Computed values

PBEsol-1/2 run on trigonal Te (P3121), on the r2SCAN+rVV10 structure finished: calculated band gap = 0.24 eV; vs experimental value: band gap = 0.34 eV (bulk)
r2SCAN run on orthorhombic CeMnFeB6 (Pbam, no. 55) finished: calculated band gap = 0.00 eV
HSE06 run on hexagonal quicklime (P63/mmc, no. 194) finished: calculated band gap = 4.83 eV; vs experimental value: CaO (Fm-3m): band gap = 7.0 eV
GW (G₀W₀@HSE06) run on wurtzite zinc selenide (P63mc, no. 186), under uniaxial strain of -1.5% in the [1-100] direction finished: calculated band gap = 2.84 eV; vs experimental value: unstrained ZnSe (wurtzite, P63mc): band gap = 2.8 eV (0 K, direct)
HSE06 run on KBiGeO4 (P21/m) finished: calculated band gap = 4.23 eV
r²SCAN+SOC run on tetragonal InGa4Bi5 (I-4m2, no. 119) finished: calculated band gap = 0.00 eV
HSE06 run on SnCo2SeS2 (C2/m) finished: calculated band gap = 0.00 eV
r²SCAN+D3(BJ) run on rhombohedral nitrogen (R-3c, no. 167), under 1 GPa finished: calculated band gap = 7.31 eV; vs experimental value: N2 (Pa-3): optical gap = 8.5 eV (film, 6 K, VUV absorption)
HSE06 run on monoclinic UCI (C2/m, no. 12) finished: calculated band gap = 0.17 eV
HSE06 run on TaMoW8 (P-1) finished: calculated band gap = 0.00 eV
PBEsol run on monoclinic SrPdIn3Ga (Cm, no. 8) finished: calculated band gap = 0.00 eV
HSE06 run on C10H18N2NiO8 (P21/c) finished: calculated band gap = 4.41 eV
G₀W₀@r²SCAN, plus r²SCAN's shift by spin-orbit coupling run on trigonal ZrSeS (P3m1, no. 156), geometry from r2SCAN plus rVV10 nonlocal correlation finished: calculated band gap = 1.46 eV; vs experimental value: ZrSeS (alloy, P-3m1): band gap = 1.32 eV (optical absorption)
HSE06 run on trigonal CaErInCl6 (P-31c, no. 163) (remark: 4f levels left out) finished: calculated band gap = 4.53 eV
HSE06 run on tetragonal ZrNi5As (P4/mmm, no. 123) finished: calculated band gap = 0.00 eV
HSE06 run on C12H14N4 (P-1) finished: calculated band gap = 3.20 eV
PBEsol run on tetragonal PbZn4SSe4 (I-4m2, no. 119) finished: calculated band gap = 0.94 eV
HSE06 run on triclinic Na(O2)F2 (P-1, no. 2) finished: calculated band gap = 1.97 eV
HSE06 run on triclinic PbBi6O4(PO4)4 (P-1, no. 2) finished: calculated band gap = 4.70 eV
optB88-vdW+SOC run on SrCoZnGa2 (P4/mmm) finished: calculated band gap = 0.00 eV
HSE06 run on monoclinic NaCaBrCl2 (P21/m, no. 11) finished: calculated band gap = 5.84 eV
r²SCAN+rVV10 run on antiperovskite Ce3InC finished: calculated band gap = 0.00 eV
HSE03 run on monoclinic HfZr2S3Se3 (Cm, no. 8), +1.6% equibiaxial strain in (001) finished: calculated band gap = 1.31 eV
TM run on monoclinic AuCu2Al (P21/m, no. 11) finished: calculated band gap = 0.00 eV
HSE06 run on Ba2CeTiO6 (C2/m) finished: calculated band gap = 4.01 eV
B3PW91 run on monoclinic MgHg2S3 (Cc, no. 9), uniaxial strain ∥ [010]: +3.6%, transverse dimensions constant finished: calculated band gap = 1.77 eV
HSE06+D3(BJ) run on rhombohedral In2HfN2 (R-3m, no. 166) (remark: doubtful: the k-points may have missed a band edge, or a crossing of bands) finished: calculated band gap = 0.20 eV
PBEsol run on orthorhombic potassium triniobate (Cmcm, no. 63) finished: calculated band gap = 2.67 eV; vs experimental value: optical gap = 3.7 eV (at an unstated temperature, on a powder)
AM05 run on tetragonal Hf3NiRh2 (P4/mmm, no. 123) finished: calculated band gap = 0.00 eV
HSE06 run on monoclinic ZnAl4O7 (C2/c, no. 15) finished: calculated band gap = 5.85 eV
r2SCAN run on tetragonal HfCu (P4/nmm, no. 129) finished: calculated band gap = 0.00 eV
HSE06 run on monoclinic KC3ON4H (C2/c, no. 15) finished: calculated band gap = 3.45 eV